Q: What does rMS-RPBEl give for PbSi3 (space group P-6m2)?
A: The average volume per atom is 24.6 Å^3/atom.

Q: What does SevenNet-0 (machine-learned potential) give for Cd5HgSe4Te2 (space group P3m1)?
A: The average volume per atom is 32.2 Å^3/atom.

Q: What does r2SCAN+D3(BJ)-ATM+SOC give for InGaTa4C2 (space group P-6m2)?
A: The average volume per atom is 14.7 Å^3/atom.

Task: estimate the r2SCAN result for ZnPdNiMg (space group F-43m).
Answer: average volume per atom 13.6 Å^3/atom

Task: estimate the r2SCAN+rVV10 result for alpha-tantalum oxyphosphate.
Answer: average volume per atom 11.6 Å^3/atom
Measurements on TaO(PO4) (P21/c) find a volume of 14.08 Å³/atom (diffraction).

Q: What does PBEsol give for dimolybdenum carbide (Mo2C) (space group I4/mcm)?
A: The average volume per atom is 11.5 Å^3/atom.

Q: What does r2SCAN+D3(BJ) give for C26H10F4S4 (space group P2_1/c) (at 2 GPa)?
A: The average volume per atom is 10.2 Å^3/atom.
Experimentally, C26H10F4S4 (P21/c) at ambient pressure has a volume of 11.46 Å³/atom (113 K, diffraction).

Q: What does r2SCAN give for FeRh2Cu (space group P4/mmm)?
A: The average volume per atom is 13.0 Å^3/atom.

Q: What does r2SCAN give for ZnSnGe2O6 (space group C2/c)?
A: The average volume per atom is 14.6 Å^3/atom.

Task: estimate the r2SCAN result for BiSnIn2Au (space group P3m1) ((0001) biaxial strain, ε = +1.5%).
Answer: average volume per atom 27.7 Å^3/atom

Q: What does SevenNet-0 (machine-learned potential) give for BaSrSi4 (space group P2/m)?
A: The average volume per atom is 24.6 Å^3/atom.

Task: estimate the r2SCAN result for TiPaO4Cl (space group C2/m).
Answer: average volume per atom 16.8 Å^3/atom